DFT results

hexagonal TcSb (space group P63/mmc)
functional: PET-OMAD
rise of pressure for each kelvin at fixed volume and 300 K by a learned potential: 2.55 MPa/K

rhombohedral NaBeF3 (space group R-3c)
functional: r2SCAN+rVV10
volume: 11.9 Å³ per atom

orthorhombic InGaAlSb3 (space group Imm2)
functional: HSE06@PBE
calculated smallest direct gap: 0.876 eV

hexagonal Zr3Ir2PtGa3 (space group P-62m)
functional: r²SCAN
density: 11.36 g/cm³
cohesive energy: 6.05 eV/atom
states at Fermi level: 0.523 per eV per atom

wurtzite InSb, started as wurtzite
functional: LDA
calculated band gap: 0.00 eV
measured: InSb (sphalerite, F-43m): band gap 0.17 eV (300 K, direct)

rock-salt RbI (space group Fm-3m)
functional: LDA
hole mass (harmonic mean over directions): 0.890 m_e
shear modulus (Hill average): 6.29 GPa
Young's modulus (Hill average): 16.54 GPa
elastic constant C11: 38.06 GPa
elastic constant C12: 3.18 GPa
elastic constant C44: 2.66 GPa
measured: shear modulus 5.03 GPa, Young's modulus 13.04 GPa (NaCl structure, polycrystal, 298 K, Voigt-Reuss-Hill average of single-crystal constants, from single-crystal elastic constants), C11 25.56 GPa (cubic, single crystal, 300 K), C12 3.75 GPa (rock salt, single crystal), C44 2.9 GPa (rocksalt, low-temperature limit)

rhombohedral Pd3PbBiS2 (space group R-3m)
functional: r²SCAN
formation energy: -0.42 eV per atom

trigonal HfSiC2 (space group P3m1), at 2 GPa
functional: AM05
volume: 12.8 Å³ per atom

Ho2MgO4 (space group C2/m)
functional: r²SCAN
remark: 4f levels left out
calculated band gap: 3.65 eV

rhombohedral BaSnF6 (space group R-3)
functional: r2SCAN+rVV10
magnetic moment: 0.00 μB per atom

tetragonal MnBe2P2 (space group P-4m2)
functional: r2SCAN+rVV10
formation energy: -0.38 eV per atom

EuRu2Ge2 (space group I4/mmm)
functional: r²SCAN
largest atomic moment: 6.75 μB
magnetisation: 0.87 T
size of the spin polarisation at Fermi level: 50 %
lead of parallel spins over the best other order: 18 meV per magnetic atom

orthorhombic CoTe2 (space group Pnnm)
functional: r²SCAN
largest atomic moment: 1.17 μB
magnetisation: 0.17 T
size of the spin polarisation at Fermi level: 100 %
lead of parallel spins over the best other order: 86 meV per magnetic atom

HfCu2Si2 (space group I4/mmm), no spin
functional: r²SCAN
bulk modulus: 160 GPa

tetragonal Ti2RuCu (space group P4mm)
functional: PBEsol
lattice constant a: 3.137 Å
lattice constant c: 5.716 Å
density: 7.684 g/cm³
mean distance to the nearest neighbour: 2.561 Å

GaSb doped to 10^18.85 cm⁻³ with beryllium, grown at 625 °C in 10^−3 bar of hydrogen with the anion chemical potential a fraction 0.5 of the way from the anion-poor to the anion-rich limit, and subsequently annealed at 500 °C
functional: VASP (PBEsol with hybrid band edges)
log10 of the holes per cm³: 18.87
acceptor level: 0.0101 eV
log10 of the solubility per cm³: 19.78
supersaturation: -0.359 eV